3C-SiC by GFN1-xTB (tight binding) => reciprocal of the direction-averaged inverse hole effective mass 0.725 m_e; vs experiment: hole mass = 0.45 m_e (3C)
NiTaO4 (space group P2/c), at 600 K by r2SCAN+U => a-axis κ_ph within one 100 nm crystallite 3.4 W/(m K), grain-interior phonon thermal conductivity parallel to b at 100 nm grain size 2.6 W/(m K), lattice thermal conductivity κ_L of an individual 100 nm crystallite along the c axis 3.3 W/(m K)
Zr₂TeSe₂ (space group Immm) by r2SCAN+rVV10 => average Bader charge of Zr 1.73 e, average Bader charge of Te -1.01 e, average Bader charge of Se -1.23 e
Zn₂Pd₃O₈ (space group C2/m) by HSE06 hybrid DFT => ε_∞ 6.71, n 2.59, birefringence Δn 0.593, sub-bandgap reflectance 0.196, electronic polarizability 22.9 Å³ per formula unit
MoCu3Te4 (space group P-43m) by PET-OMat-S (machine-learned potential) => E_f -0.13 eV per atom
Ba₃SrN₂F₂ (space group Cm) by r2SCAN meta-GGA (remark: signs depend on the cell's orientation) => piezoelectric matrix element e11 (stress-charge form) 0.49 C/m2, piezoelectric matrix element e12 (stress-charge form) 0.06 C/m2, piezoelectric matrix element e13 (stress-charge form) -0.16 C/m2, piezoelectric matrix element e15 (stress-charge form) -0.13 C/m2, piezoelectric matrix element e24 (stress-charge form) -0.40 C/m2, piezoelectric matrix element e26 (stress-charge form) 0.93 C/m2
Mn5B3 (space group I4/mcm), (103) surface by r2SCAN meta-GGA => surface energy per unit area 2.50 J/m²
Tl3Ac2NpS6 (space group C2/m) by r2SCAN+rVV10 => largest local spin moment inside an integration sphere 3.63 Bohr magnetons
Cd₂ZnSe₂S (space group Cmc2₁), conduction electrons by HSE06 + SOC => maximum S²σ/τ at 300 K 1.5 ×10¹⁰ W/(m K² s), maximum S²σ/τ at 600 K 4.1 ×10¹⁰ W/(m K² s), maximum S²σ/τ at 900 K 7.4 ×10¹⁰ W/(m K² s)
Cu₂SO₄ (space group C2/c), at 300 K by r2SCAN meta-GGA => grain-interior phonon thermal conductivity parallel to b at 100 nm grain size 0.51 W/(m K)
NaCmPo₂ (space group R-3m) by r2SCAN+rVV10 shifted to the HSE06 gap => computed E_onset − E_g 0.13 eV, direct-transition absorption onset at α = 10 × 10⁴ cm⁻¹ 2.38 eV, absorption coefficient at 589 nm from direct transitions 6.8 per μm, ideal PCE at 0.5 μm absorber thickness (direct transitions only) 26.6 %
MnNpBr₅ (space group C2/c) by r2SCAN+U => computed bandgap 2.62 eV
Na₄SrTe₂F₂ (space group P4/mmm) by r2SCAN+D3(BJ) => cell parameter a 4.557 angstrom, unit-cell parameter c 13.21 angstrom, crystal density 2.863 g/cm3, mean nearest-neighbour distance 2.611 angstrom, min. Sr–1NN distance 3.222 angstrom, maximum first-shell bond length around strontium 3.222 angstrom
cuprite Cu₂O, Mg incorporated on the Cu sublattice adjacent to Na incorporated on the Cu sublattice by HSE06 hybrid DFT (remark: the host may rearrange around Mg_Cu–Na_Cu(-1)) => magnetic moment (q = -1) 0 Bohr magnetons
Tl2InAlSe4 (space group C2) by r2SCAN+rVV10 => average Bader charge of Tl 0.59 e, average Bader charge of In 1.14 e, average Bader charge of Al 2.22 e, average Bader charge of Se -1.13 e
Mg₂Zn₄S₅Se (space group Cm), neutral vacant Mg site (site 1 of 2), 36-atom cell by r2SCAN+D3(BJ)-ATM (remark: doubtful: the moment doesn't fit the electron count, so bands are partly filled on this k-mesh) => net magnetic moment of the simulation cell (spin only) 1.061 Bohr magnetons, largest single-site spin moment (m_max) 0.193 Bohr magnetons
Pt(111) on top of TiO₂(101) (rutile structure) by r2SCAN+rVV10 (remark: this method failed a lab check: a work of adhesion's change between two substrates) => ideal work of separation 1.06 J/m², W_adh (upper limit 2 × metal surface energy) 1.06 J/m², contact angle θ 120 deg
chalcopyrite AgGaSe₂, at 1 GPa by WC => V/N 24.3 Å³/atom; vs experiment: AgGaSe2 (I-42d) at ambient pressure: volume = 24.26 Å³/atom (diffraction)
RaSiO3 (space group P212121) by r2SCAN meta-GGA => CBM effective mass 0.39 m_e
quaternary Heusler MnFeCoSi by r2SCAN meta-GGA => λ at the reflectance dip 410 nm, dip reflectance 48 %
ZnAu₂(CN)₄ (space group C2/c) by r2SCAN+rVV10 => V/N 16.8 Å³/atom; vs experiment: volume = 18.57 Å³/atom (293 K, diffraction)
orthorhombic SrZrO₃(010)/Ge(110) interface, coincidence cell 4 by r2SCAN+rVV10 => ideal work of separation 0.910 J/m², shortest interatomic distance across the interface 1.89 angstrom, dipole-induced potential shift at the interface -1.73 eV
Rb₂Zr₃OF₁₂ (space group R-3m), at 300 K by r2SCAN meta-GGA => median heat-carrier MFP 12 nm, median group velocity of heat-carrying phonons 2.2 km s⁻¹, median lifetime of the phonons responsible for heat conduction 4.2 ps
CuAgGe₂N₂O₂ (space group Pm) by MACE-MPA-0 (machine-learned potential) => isotropic aggregate V_S 2.551 km s⁻¹, elastic-constant Debye temperature T_D 343.9 K